Measurements on Pt2Si (I4/mmm) at ambient pressure find a volume of 15.49 Å³/atom (diffraction). According to LDA, tetragonal Pt$_2$Si (at 2.5 GPa) has an atomic volume of 14.8 Å³ per atom.

At the r²SCAN level, MoSr$_3$O$_6$ in P2$_1$/c, monoclinic shows an atomic volume of 14.7 Å³ per atom.

Experiment gives unstrained RuO2 (P42/mnm) a volume of 10.46 Å³/atom (diffraction). According to PET-OMat-S (machine-learned potential), rutile RuO$_2$ (+1% uniaxial strain along [110]) has an atomic volume of 10.7 Å³ per atom.

In experiments on BaTiO3 (P4mm), the volume is 12.86 Å³/atom (diffraction). According to PET-MAD-S 1.6+D3(BJ) (machine-learned potential), tetragonal BaTiO3 in P4mm has an atomic volume of 12.8 Å³ per atom.

According to r²SCAN+rVV10, BiMgNa in P4/nmm, tetragonal has an atomic volume of 28.4 Å³ per atom.

According to vdW-DF3-opt2, Ag$_2$Cs$_2$Cl in P4/mmm, tetragonal has an atomic volume of 32.4 Å³ per atom.

Experimentally, Y (P63/mmc) at ambient pressure has a volume of 33.18 Å³/atom (diffraction). At the PBEsol level, hcp Y in P6$_3$/mmc, hexagonal (at 1 GPa) shows an atomic volume of 30.5 Å³ per atom.

According to PBEsol, OsTi$_2$ in Cmcm, orthorhombic has an atomic volume of 14.9 Å³ per atom.

According to PET-MAD-S 1.6 (machine-learned potential), ordered W$_{0.25}$Mo$_{0.75}$ in Immm, orthorhombic has an atomic volume of 15.9 Å³ per atom.

According to PBE, Co$_3$Ta$_5$ in I4/mcm, tetragonal has an atomic volume of 15.3 Å³ per atom.

At the PBEsol level, Pt$_2$LuSi in P6$_3$/mmc, hexagonal shows an atomic volume of 17.1 Å³ per atom.

At the r²SCAN level, AlLa$_3$ in P6$_3$/mmc, hexagonal shows an atomic volume of 31.1 Å³ per atom.

At the r²SCAN+rVV10 level, Cs2NaPdCl6 in I4/mmm shows an atomic volume of 27.2 Å³ per atom.

At the HSE06 level, MoCaRa$_2$O$_6$ in Fm$\bar{3}$m, cubic shows an atomic volume of 15.2 Å³ per atom.

At the PBEsol level, RbO in P6$_3$/mmc, hexagonal shows an atomic volume of 20.4 Å³ per atom.

At the r²SCAN+rVV10 level, Hg3Cl2 in C2/m shows an atomic volume of 26.4 Å³ per atom.

According to r²SCAN+D4, AlSbCl$_8$ in Cmcm, orthorhombic has an atomic volume of 28.3 Å³ per atom.

At the r²SCAN level, Pt$_2$Ca$_2$Ge in C2/c, monoclinic shows an atomic volume of 21.0 Å³ per atom.

According to LAK, SnSi$_5$ in I$\bar{4}$m2, tetragonal (-3% biaxial strain in the (001) plane) has an atomic volume of 21.9 Å³ per atom.

At the r²SCAN level, Ru$_2$ThSi$_2$ in I4/mmm, tetragonal shows an atomic volume of 17.3 Å³ per atom.

According to PBEsol, Sn2CuIn in P-6m2 has an atomic volume of 22.8 Å³ per atom.

At the r²SCAN level, Na$_2$CdC$_2$O$_6$ in R$\bar{3}$, rhombohedral shows an atomic volume of 11.5 Å³ per atom.

According to EAM (force field), Ti4CoNiCu2 in P4mm (1 + 1 superlattice) has an atomic volume of 14.5 Å³ per atom.

According to r²SCAN, Ba$_2$SeCl$_2$ in P$\bar{3}$m1, trigonal has an atomic volume of 34.4 Å³ per atom.